melt-quenched amorphous Si33.33O66.67 (at.%), Au in an interstitial position, ⟨…⟩ over sites | HSE06 hybrid DFT (remark: this method missed its lab check; a learned potential made the glass; HSE06 spreads holes too much in silica) | vertical level position in the gap measured from EV, charge change +2 to +1 1.40 eV | vertical defect level below Ec, charge state +2 to +1 6.09 eV | vertical level position in the gap measured from EV, charge change +1 to 0 6.12 eV | vertical defect level below Ec, charge state +1 to 0 1.37 eV | vertical level position in the gap measured from EV, charge change 0 to +1 1.96 eV | vertical defect level below Ec, charge state 0 to +1 5.53 eV
BaP2Si (No. 122), temperature: 300 | r2SCAN meta-GGA | κph ∥ c (300 K, BTE, r2SCAN) 2.01 W/mK
Zr2RuZn3 (R-3m), 99Ru Mössbauer spectrum | r2SCAN meta-GGA | Ru isomer shift relative to Ru metal -0.21 mm/s | ruthenium nuclear quadrupole coupling e²Qq 0.36 mm/s | EFG tensor eigenvalue Vzz for Ru 4.59 ×10²¹ V/m² | EFG asymmetry parameter η at the Ru site 0.00
Ni8In2P (P4/mmm) | r2SCAN meta-GGA | mean atoms-in-molecules (AIM) charge on Ni -0.09 e | mean atoms-in-molecules (AIM) charge on In 0.53 e | mean atoms-in-molecules (AIM) charge on P -0.35 e
body-centered tetragonal In, under uniaxial strain of +1% in the [001] direction | r2SCAN meta-GGA | calculated energy band gap 0.00 eV [measured: unstrained In (I4/mmm): band gap 0 eV (a metal, no gap)]
half-Heusler IrSbZr, (001) in-plane biaxial strain of -1.2% | PBEsol on HSE06 bands + SOC | hole mobility μh at 300 K (averaged over directions) 229.4 cm2/V·s | μh (strain-plane average, 300 K) 236.9 cm2/V·s | hole drift mobility perpendicular to the plane of strain (T = 300 K) 214.6 cm2/V·s
BaIn2PdPt (No. 129) | r2SCAN meta-GGA | D(EF) 0.57 per eV per atom
CuSeO3 (C2/m) | r²SCAN+U+rVV10 | EFG tensor eigenvalue Vzz for Cu -16.4 ×10²¹ V/m² | EFG asymmetry parameter η at the Cu site 0.01 | modulus of the copper nuclear quadrupole coupling e²Qq/h 87.0 MHz | highest nuclear quadrupole resonance frequency of copper 43.5 MHz | EFG tensor eigenvalue Vzz for Se -35.4 ×10²¹ V/m² | EFG asymmetry parameter η at the Se site 0.21
CrCuGaO4 (No. 20) | r²SCAN+U | energy above the convex hull 13 meV atom⁻¹ | ρ 5.79 g cm⁻³
Cl6CsGaPb (No. 149) | HSE06+BSE | binding energy of the lowest zero-momentum exciton 1.342 eV | energy of the first bright exciton 3.388 eV | n_BSE(589 nm) 1.915
ZrAu2Ga (Fm-3m), on the lattice of ZrCu2Ga | rev-vdW-DF2 | DOS near EF (about ±0.2 eV) 0.297 states/eV per atom
AlGaIn3Sb5 (No. 8), external pressure of 4 GPa | vdW-DF3-opt2 | calculated direct gap Eg,dir 0.250 eV
TeZr (No. 225) | r2SCAN meta-GGA | ρ 7.185 g cm⁻³ | mean nearest-neighbour distance 2.935 Å | unit-cell parameter a 5.870 Å | shortest interatomic distance involving Zr 2.935 Å
CuF7OSn (No. 2) | r²SCAN+rVV10 (remark: the magnetic order is undecided) | maximum local magnetic moment 1.13 Bohr magnetons | magnetic polarization J 0.15 T | abs((N_↑ − N_↓)/(N_↑ + N_↓)) at EF 45 % | ferromagnetic stabilization energy relative to the lowest competing magnetic order -43 meV per magnetic atom
At6VZr (No. 162) | r²SCAN+rVV10 | conduction-band effective mass 1.60 m₀
CCaN2Nb2 (No. 164) | anisotropic Eliashberg theory in r²SCAN | anisotropic Eliashberg Tc with the r2SCAN functional (incl. SOC correction, if any) 9.5 K
Au5Mo (No. 65) | EAM (force field) (remark: not the ground state) | bulk elastic modulus 157 GPa
GeS7Sb4 (No. 164) | vdW-DF3-opt1 | formation energy from the elements -0.36 eV/atom
Ge3SrV (No. 194) | r2SCAN meta-GGA | formation energy from the elements -0.41 eV/atom
Ba2O6SnY (No. 225) | r2SCAN meta-GGA | formation energy from the elements -2.75 eV/atom
Br3CsPb (No. 63), under uniaxial strain of +1% in the [100] direction | HSE06 hybrid DFT | calculated direct gap Eg,dir 3.729 eV | strain energy 0.259 meV atom⁻¹ | stress along the uniaxial loading direction (positive for tension) 0.216 GPa
Li3Rh2US6 (C2/m) | r2SCAN meta-GGA | minimum rhodium–sulfur bond distance d_min 2.43 Å | minimum lithium–sulfur bond distance d_min 2.47 Å | minimum uranium–sulfur bond distance d_min 2.69 Å
CuMnO6Te (No. 102) | r²SCAN+U | u_rms,∥c(O, 298 K) 0.067 Å | rms displacement of O perpendicular to c at 298 K 0.081 Å
stannite Cu2S4SiZn, Fe atom occupying a Zn lattice site, at the defect's most favorable μ limit | r²SCAN with HSE06 band edges (remark: further charges may be stable) | ΔEf(q = +1) with the Fermi energy at the VBM -0.37 eV | ΔEf(q = 0) with the Fermi energy at the VBM -0.08 eV | ΔEf(q = -1) with the Fermi energy at the VBM 1.96 eV
Al6LaNi4 (No. 187) | r2SCAN meta-GGA | shear modulus 64.7 GPa | Young's modulus (Y) 166 GPa | transverse contraction ratio 0.28 | ρ 5.39 g cm⁻³ | bulk modulus of elasticity 126 GPa | universal anisotropy index A^U 0.07
Cu2MnS4Tl (No. 121) | r2SCAN meta-GGA | absorptive part ε2 of the interband dielectric function averaged from 800 to 2500 nm 6.8
RhF4 (Fdd2), at 600 K | r2SCAN meta-GGA | intragrain lattice thermal conductivity along a for a grain size of 100 nm 2.0 W/mK | lattice thermal conductivity along the b axis within a single 100 nm grain 2.5 W/mK | single-grain lattice thermal conductivity κl (c axis, 100 nm grain) 1.2 W/mK
Co2Ge2U (No. 12) | r2SCAN meta-GGA | ⟨V_Bader⟩(U) 20.1 Å3 | ⟨V_Bader⟩(Co) 13.3 Å3 | ⟨V_Bader⟩(Ge) 15.9 Å3
O3Pb2 (No. 148), Sb atom occupying a Pb lattice site (6-fold site), 1 out of 16 | DFT (PBEsol) | calculated maximum bandgap in the neighbourhood of the Fermi energy 0.961 eV | calculated energy separation between the highest filled and lowest empty states 0.000 eV
SnSi (F-43m), no spin | r²SCAN+rVV10 | calculated min. direct gap 1.09 eV
Li5NbO5 (C2/c) | r2SCAN meta-GGA (remark: without LO-TO splitting) | highest Γ-point phonon frequency 811 cm^-1
NaC3H2O3N3·H2O (No. 2) | r²SCAN+rVV10 | χ (monolayer) 2.27 eV | monolayer thickness between outermost atomic centers 8.79 Å | bulk interlayer spacing 8.97 Å | minimum interlayer atom–atom distance 1.73 Å